We ran a dielectric-dependent hybrid + SOC on the junction between Pb0.5Ca0.5ZrO3 and potassium niobate grown on LaAl0.5Y0.5O3(001) (remark: this method failed a lab check: barrier for electrons) and found that its band offset CBM(KNbO3) − CBM(Ca0.5Pb0.5ZrO3) is -2.341 eV. When KLiPb2Br6 in R3, No. 146 is calculated with r²SCAN+rVV10, the energy above hull (E_hull) is 63 meV per atom, the atomization energy per atom is 3.10 eV/atom, the density ρ is 4.69 g/cm^3 and the E_form (SOC) is -1.274 eV/atom. When MgTiIrZn in F-43m is calculated with r2SCAN, the bulk modulus B is 147 GPa. We ran r²SCAN+rVV10 on tantalum dioxide (100) grown on cubic boron nitride (111)B, lattice match 2 (remark: this method failed a lab check: work of separation) and found that its work of separation W_sep is 1.91 J m⁻². We ran r2SCAN on K2PdS2 in Immm, No. 71 (at a temperature of 300 K) and found that its third-order force as a percentage of the second-order force for classical thermal displacements is 21, its four-phonon percentage of the total scattering rate of heat-carrying phonons is 14 and its off-diagonal contribution to lattice thermal conductivity in percent is 3. We ran r2SCAN on Sr2MgPd3Sb4 in P-4m2, No. 115 and found that its elastic modulus c11 is 95.4 GPa, its elastic modulus c12 is 50.2 GPa, its elastic modulus c13 is 63.3 GPa, its elastic modulus c33 is 103 GPa, its elastic modulus c44 is 23.3 GPa and its elastic modulus c66 is 24.2 GPa. We ran PBEsol on substitutional S on the Se site (SSe) in a sheet of GaSe (1/18 substitution) and found that its EA is 3.80 eV. When Sc4W2Ge3C3 in C2/c is calculated with r2SCAN, the maximum ρλ over the transport axes is 51.4 ×10⁻¹⁶ Ω m². We ran SevenNet-l3i5 (machine-learned potential) on body-centered cubic Nb (uniaxial [001] strain of -2%) and found that its atomic volume is 18.2 Å3/atom. Experiment gives unstrained Nb (Im-3m) a volume of 18.07 Å³/atom (diffraction). We ran r²SCAN+rVV10 on CsAcSeS in R3m and found that its principal EFG component V_zz at the Cs site is -8.40 ×10²¹ V/m², its asymmetry parameter η of the Cs EFG tensor is 0.00, its unsigned quadrupole coupling constant (QCC) of Cs is 0.696 MHz, its highest ν_NQR(Cs) is 0.149 MHz, its principal EFG component V_zz at the Ac site is 14.4 ×10²¹ V/m² and its asymmetry parameter η of the Ac EFG tensor is 0.00. When Rb2KH3 in Immm, No. 71 is calculated with r²SCAN+rVV10, the hole eff. mass (a direction) is 1.2 m_0, the m_h* (∥ b) is 1.2 m_0 and the m_h* (∥ c) is 1.5 m_0. When ScAgBi2 in P4/mmm, No. 123 is calculated with r2SCAN, the plasma energy is 6.36 eV, the r.m.s. Fermi speed is 8.37 ×10⁵ m/s, the product of resistivity and mean free path is 11.3 ×10⁻¹⁶ Ω m², the smallest intraband plasma frequency is 5.05 eV, the plasma frequency along the direction where it is highest is 6.93 eV and the product of resistivity and electron mean free path along the most favourable axis is 9.91 ×10⁻¹⁶ Ω m². When Sr3Ca3Ag4 in Amm2, No. 38 is calculated with r2SCAN, the maximum ρλ over the transport axes is 23.6 ×10⁻¹⁶ Ω m². When SrNiCuZn in R3m, No. 160 is calculated with r2SCAN, the elastic modulus c11 is 142 GPa, the elastic modulus c12 is 62.2 GPa, the elastic modulus c13 is 20.5 GPa, the elastic modulus c33 is 98.7 GPa, the elastic modulus c44 is 14.0 GPa and the elastic modulus c14 is 3.0 GPa. When electron carriers in Ca4SbAsO in I4mm, No. 107 is calculated with r²SCAN + SOC, the Seebeck coefficient at 600 K and a carrier concentration of 1e+18 cm⁻³ is -455 μV/K, the Seebeck coefficient at 600 K and a carrier concentration of 1e+19 cm⁻³ is -262 μV/K and the Seebeck coefficient at 600 K and a carrier concentration of 1e+20 cm⁻³ is -105 μV/K. When Ta2HfC3 in Immm, No. 71 (lattice parameters set to Ta2TiC3 values) is calculated with HSE06, the density of states within about 0.2 eV of the Fermi energy is 0.216 states/eV per atom. When SrLaS2F in P4/nmm is calculated with r2SCAN, the average QTAIM atomic volume of Sr is 17.9 Å3, the average QTAIM atomic volume of La is 21.9 Å3, the average QTAIM atomic volume of S is 33.9 Å3 and the average QTAIM atomic volume of F is 13.8 Å3. When scandium on the sodium site in elpasolite Cs$_2$NaScF$_6$ in #225 is calculated with r²SCAN with HSE06 band edges, the E_ZPL (hole capture, initial charge +1) is 7.05 eV, the avg. phonon energy (h⁺ capture at q = +1) is 53 meV and the luminescence band maximum for radiative capture of a hole by the defect with charge +1 is 5.46 eV. When a native Au interstitial (Au_i) in Na2AuSb in Cmcm, No. 63 is calculated with r²SCAN+rVV10 with HSE06 band edges, the (1+/0) charge transition level above the VBM is 0.66 eV and the (1+/0) charge transition level below the CBM is 0.01 eV. When C3H10N2O2 in Pna21, No. 33 is calculated with r²SCAN+rVV10, the average QTAIM atomic volume of C is 7.7 Å3, the average QTAIM atomic volume of H is 5.1 Å3, the average QTAIM atomic volume of O is 17.3 Å3 and the average QTAIM atomic volume of N is 14.2 Å3. When holes in Sc3TaO7 in C2221 is calculated with HSE06 + SOC, the largest ratio of power factor to scattering time at 300 K is 13 ×10¹⁰ W/(m K² s), the largest ratio of power factor to scattering time at 600 K is 19 ×10¹⁰ W/(m K² s) and the largest ratio of power factor to scattering time at 900 K is 22 ×10¹⁰ W/(m K² s). When VMn6Ga3 in P21/m, No. 11 is calculated with r2SCAN, the computed bandgap energy is 0.00 eV. We ran r²SCAN+rVV10 on InCrSe3 in Pnma (at 600 K) and found that its phonon frequency at which cumulative κ_lat reaches 50% of the total is 32 cm⁻¹ and its phonon frequency at which cumulative κ_lat reaches 90% of the total is 80 cm⁻¹. When KLuMo2O8 in Pbcn, No. 60 is calculated with r2SCAN, the unsigned quadrupole coupling constant (QCC) of Lu is 1205 MHz, the highest ν_NQR(Lu) is 251 MHz, the principal EFG component V_zz at the Mo site is -8.82 ×10²¹ V/m², the asymmetry parameter η of the Mo EFG tensor is 0.44, the unsigned quadrupole coupling constant (QCC) of Mo is 4.69 MHz and the highest ν_NQR(Mo) is 1.36 MHz.